Simulation summary

B1 silver chloride (AgCl), at 4 GPa by LDA → average linear thermal expansion coefficient at 300 K 14.50 ppm/K, Grüneisen γ(300 K) 1.795, heat capacity Cp at 300 K 49.20 J/(mol K), S at 298.15 K 86.16 J/(mol K); vs expt.: AgCl (Fm-3m) at ambient pressure: linear thermal expansion coefficient 32.9 10⁻⁶/K (295 K, compiled room-temperature measurements), Grüneisen parameter 2.12 (derived from expansion, compressibility and heat capacity), heat capacity 50.79 J/(mol K) (298 K), standard entropy 22.97 cal/(mol K) (298 K, low-temperature calorimetry)
rhombohedral KNaTi2O4 in R-3m, no. 166, double counting: following, kelvin: 600 by PBEsol+DMFT at 600 K → proportion of states on the magnetic ions at the poorer edge of the DMFT band gap, defined as 0 if the gap is absent or set by a broad band 0.0 %, electronic heat capacity coefficient by DMFT 24.0 mJ/(mol K²)
hexagonal RbAuTe in P63/mmc, no. 194 by GGA-PBEsol → lowest Γ-point phonon frequency excluding acoustic modes (imaginary reported as negative) 28.91 cm-1, average linear thermal expansion coefficient at 300 K 24.50 ppm/K, in-plane (⊥ c) coefficient of linear thermal expansion at 300 K 9.635 ppm/K, linear expansion coefficient α∥c at 300 K 54.23 ppm/K, heat capacity Cp at 300 K 76.20 J/(mol K), S at 298.15 K 158.28 J/(mol K)
monoclinic KBe2Br3Cl2 in C2, no. 5 by PBEsol, harmonic → top-to-bottom frequency ratio of the lowest-lying gap in the PBEsol phonon spectrum (1 when there is no gap) 1.11, ZPE (PBEsol) 39.5 meV per atom, vibrational contribution to the entropy at T = 298 K from DFT-PBEsol 294.4 J/(mol K), PBEsol harmonic phonon heat capacity CV at 298 K 175.2 J/(mol K)